Computed values

With r²SCAN+D3(BJ), we obtain for Al6P2AsSb3 in P3m1 (remark: doubtful) a direction-averaged optical dielectric constant of 8.984 and a mean long-wavelength refractive index of 2.997.
With DFT (r2SCAN), we obtain for PGaSO<sub>6</sub> in #149 (remark: doubtful) a direction-averaged optical dielectric constant of 6.716 and a mean long-wavelength refractive index of 2.592.
With r²SCAN+D4, we obtain for CaO (quicklime) a direction-averaged optical dielectric constant of 3.526, a mean long-wavelength refractive index of 1.878 and a refractive index difference n<sub>e</sub> − n<sub>o</sub> of 0.000. Experiment gives it an electronic permittivity of 3.28 (square of refractive index, labelled sodium D line) and a refractive index of 1.837 (at 600 nm).
Calculations on H<sub>2</sub>AlCoO<sub>4</sub> in #8 with DFT (r2SCAN) yield a direction-averaged optical dielectric constant of 4.807 and a mean long-wavelength refractive index of 2.192.
With DFT-PBEsol, we obtain for HfBaAs<sub>2</sub>O<sub>8</sub> in #12 a direction-averaged optical dielectric constant of 3.288 and a mean long-wavelength refractive index of 1.813.
With DFT (r2SCAN), we obtain for YLaAg<sub>2</sub>Se<sub>4</sub> in #10 a direction-averaged optical dielectric constant of 7.824 and a mean long-wavelength refractive index of 2.797.
Calculations on CdCaAsH in #186 (under uniaxial strain of +0.5% in the [11-20] direction) with DFT-PBEsol (remark: doubtful) yield a direction-averaged optical dielectric constant of 9.668 and a mean long-wavelength refractive index of 3.109.
Calculations on Ca10N4SeS3 in P1 with DFT-PBEsol yield a direction-averaged optical dielectric constant of 5.839 and a mean long-wavelength refractive index of 2.416.
Calculations on RbCsTeSe in #156 with DFT-PBEsol (remark: doubtful) yield a direction-averaged optical dielectric constant of 4.173 and a mean long-wavelength refractive index of 2.043.
Calculations on HfTiSi2S8 in I-4m2 (-1.5% uniaxial strain along [100]) with DFT-PBEsol (remark: doubtful) yield a direction-averaged optical dielectric constant of 11.25 and a mean long-wavelength refractive index of 3.354.
Calculations on RhLiRb<sub>2</sub>Br<sub>6</sub> in #164 with AM05 yield a direction-averaged optical dielectric constant of 3.668 and a mean long-wavelength refractive index of 1.915.
Calculations on Lu<sub>3</sub>La<sub>5</sub>O<sub>12</sub> in #6 with DFT-PBEsol yield a direction-averaged optical dielectric constant of 5.139 and a mean long-wavelength refractive index of 2.267.
With DFT-PBEsol, we obtain for Sc<sub>3</sub>LuN<sub>2</sub>O<sub>3</sub> in #8 a direction-averaged optical dielectric constant of 6.034 and a mean long-wavelength refractive index of 2.457.
With DFT-PBEsol, we obtain for Lu<sub>2</sub>NSeF in #12 a direction-averaged optical dielectric constant of 6.559 and a mean long-wavelength refractive index of 2.561.
Calculations on BeCsCl<sub>3</sub> in #36 with DFT (r2SCAN) yield a direction-averaged optical dielectric constant of 2.482 and a mean long-wavelength refractive index of 1.575.
Calculations on AlIn<sub>3</sub>P<sub>3</sub>As in #38 (+1.2% equibiaxial strain in (010)) with DFT-PBEsol (remark: doubtful) yield a direction-averaged optical dielectric constant of 11.18 and a mean long-wavelength refractive index of 3.344.
With DFT-PBEsol, we obtain for Zn<sub>3</sub>BeO<sub>4</sub> in #115 (remark: doubtful) a direction-averaged optical dielectric constant of 4.499 and a mean long-wavelength refractive index of 2.121.
Calculations on TiCu<sub>4</sub>Te<sub>4</sub> in #121 (under uniaxial strain of -0.75% in the [110] direction) with DFT-PBEsol (remark: doubtful) yield a direction-averaged optical dielectric constant of 13.76 and a mean long-wavelength refractive index of 3.709.
With r²SCAN+D3(BJ)-ATM, we obtain for BaZn2O3 in Immm a direction-averaged optical dielectric constant of 4.363 and a mean long-wavelength refractive index of 2.089.
Calculations on Cd6HfO8 in Fm-3m (on the lattice of Ca6HfO8) with DFT (r2SCAN) (remark: doubtful) yield a direction-averaged optical dielectric constant of 5.097 and a mean long-wavelength refractive index of 2.258.
With DFT-PBEsol, we obtain for AuSr<sub>2</sub>P in #225 (remark: doubtful) a direction-averaged optical dielectric constant of 22.90, a mean κ<sub>lat</sub> (T = 300 K) of 1.425 W/m-K, a directionally averaged lattice thermal conductivity at 300 K without isotope scattering of 1.427 W/m-K and a mean long-wavelength refractive index of 4.785.
With r²SCAN+D3(BJ), we obtain for tetragonal SrTiO3 in I4/mcm (+2% uniaxial strain along [100], other dimensions held) a direction-averaged optical dielectric constant of 5.676 and a mean long-wavelength refractive index of 2.382. As measured, unstrained SrTiO3 (cubic perovskite, Pm-3m) has a refractive index of 2.38 (at 633 nm, 298 K). As measured, unstrained SrTiO3 (perovskite, Pm-3m) has an electronic permittivity of 5.2.
Calculations on Cd<sub>2</sub>SeS in #115 with DFT-PBEsol (remark: doubtful) yield a direction-averaged optical dielectric constant of 8.139 and a mean long-wavelength refractive index of 2.853. When Cd2SeS (alloy, P63mc) is measured, the refractive index is 2.35 (film, transmission).
With DFT (LDA), we obtain for PtSrSeO<sub>6</sub> in #149 a direction-averaged optical dielectric constant of 4.762, a mean long-wavelength refractive index of 2.182 and a refractive index difference n<sub>e</sub> − n<sub>o</sub> of -0.517.
Calculations on CsHO in Cmc21 (-3% biaxial strain in the (001) plane) with AK13 yield a direction-averaged optical dielectric constant of 2.558 and a mean long-wavelength refractive index of 1.599.
Calculations on CsTlNaYCl6 in F-43m with DFT-PBEsol yield a direction-averaged optical dielectric constant of 3.153, a mean long-wavelength refractive index of 1.776 and a refractive index difference n<sub>e</sub> − n<sub>o</sub> of 0.000.
Calculations on MgCdGe2P3As in P1 with DFT-PBEsol (remark: doubtful) yield a direction-averaged optical dielectric constant of 11.87 and a mean long-wavelength refractive index of 3.445.
Calculations on CdRbF<sub>2</sub>Br in #99 with r²SCAN+D4 yield a direction-averaged optical dielectric constant of 2.521, a mean long-wavelength refractive index of 1.588 and a refractive index difference n<sub>e</sub> − n<sub>o</sub> of 0.065.
Calculations on Ba<sub>2</sub>In<sub>2</sub>O<sub>5</sub> (barium indate) in #46 with r²SCAN+D4 yield a direction-averaged optical dielectric constant of 4.160 and a mean long-wavelength refractive index of 2.039.
Calculations on BeCu2SiS4 in I-42m with r²SCAN+D3(BJ) yield a direction-averaged optical dielectric constant of 6.620 and a mean long-wavelength refractive index of 2.573.
Calculations on Cd<sub>3</sub>BeS<sub>2</sub>Se<sub>2</sub> in #160 (-0.5% equibiaxial strain in (10-10)) with DFT-PBEsol (remark: doubtful) yield a direction-averaged optical dielectric constant of 6.748 and a mean long-wavelength refractive index of 2.598.
Calculations on HfTiRuPtSb2 in Cc with DFT-PBEsol (remark: doubtful) yield a direction-averaged optical dielectric constant of 18.39 and a mean long-wavelength refractive index of 4.288.